Calculated properties

Q: What does a learned potential give for (SiO2)0.467(MgO)0.335(La2O3)0.102(Al2O3)0.096 glass?
A: The density is 3.445 g/cm³, the number density is 75.109 atoms/nm³ and the mean coordination of the cations is 4.818.

Q: What does DD-RSH-CAM give for O vacancy in Sr5CaAl2O8F2 (Fmm2) (site 8c at 0 0.15 0.48) (remark: further charges may be stable)?
A: The transition level above valence band (+2/0) is 4.72 eV and the transition level below conduction band (+2/0) is 3.09 eV.

Task: estimate the DFT (r2SCAN) result for Fe4NiSn4 (C2/m, #12).
Answer: bulk modulus 77 GPa

Q: What does DFT (r2SCAN) give for La2O (P4/mmm, #123)?
A: The energy of formation is -2.01 eV/atom.

Task: estimate the DFT (r2SCAN) result for Ca2MnB10 (Pbam, #55).
Answer: nearest neighbours (B–B) 1.68 Å, nearest neighbours (Mn–B) 2.15 Å and nearest neighbours (Ca–B) 2.85 Å

Task: estimate the DFT (r2SCAN) result for Rb2Sr(CO3)2 (R-3m, #166).
Answer: hole mass (in the ab plane) 2.3 m_e and hole mass (along c) 23 m_e

Task: estimate the DFT (r2SCAN) result for cubic Laves phase LaIr2.
Answer: density of states within about 0.2 eV of the Fermi level 0.498 states/eV per atom, shear modulus (Hill average) 68.32 GPa, Young's modulus (Hill average) 182.8 GPa, elastic constant C11 258.7 GPa, elastic constant C12 152.9 GPa and elastic constant C44 81.05 GPa

Task: estimate the DFT (r2SCAN) result for K3YPu2O9 (P-3m1, #164).
Answer: effective density of valence states at 300 K 6.1e+20 per cm³, distance to the next valence band of its spin 0.02 eV and distance to the valence top of the other spin 1.11 eV

Q: What does r2SCAN+U+rVV10 give for CsTi2Cl7 (P2/c, #13)?
A: The volume is 25.9 Å³/atom.
In experiments on CsTi2Cl7 (P2/c), the volume is 26.16 Å³/atom (diffraction).

Q: What does mBJ give for α-aluminium fluoride (remark: doubtful)?
A: The hole mass (harmonic mean over directions) is 4.251 m_e.

Q: What does r2SCAN + SOC give for p-type carriers in CaLa2PdO6 (P21/c, #14)?
A: The highest power factor over relaxation time (300 K) is 11 ×10¹⁰ W/(m K² s), the highest power factor over relaxation time (600 K) is 14 ×10¹⁰ W/(m K² s) and the highest power factor over relaxation time (900 K) is 14 ×10¹⁰ W/(m K² s).

Q: What does r2SCAN+rVV10 shifted to the HSE06 gap give for Cs2EuMgSb2 (P-4m2, #115)?
A: The refractive index at 589 nm (across c) is 2.96 and the refractive index at 589 nm (along c) is 2.77.

Q: What does DFT (r2SCAN) give for SrGa12O19 (strontium hexagallate) (P63mc, #186)?
A: The nearest neighbours (Ga–O) is 1.83 Å and the nearest neighbours (Sr–O) is 2.77 Å.

Q: What does r2SCAN+rVV10 give for the (100) surface of CsGaTe2 (C2/c, #15)?
A: The surface energy is 0.26 J/m2.

Q: What does DFT (r2SCAN) give for SrSc2S4 (Pnma, #62)?
A: The highest phonon frequency is 397 cm-1, the highest longitudinal phonon frequency at gamma is 397 cm-1, the mean phonon frequency is 209 cm-1, the Debye temperature of the mean phonon frequency is 400 K, the widest phonon gap is 0 cm-1 and the zero point energy is 38.8 meV/atom.

Q: What does r2SCAN+rVV10 give for Hf0.51La0.29Sc0.2O0.702N0.702 glass (remark: a learned potential made the glass)?
A: The electronic dielectric constant is 5.82 and the static dielectric constant is 26.5.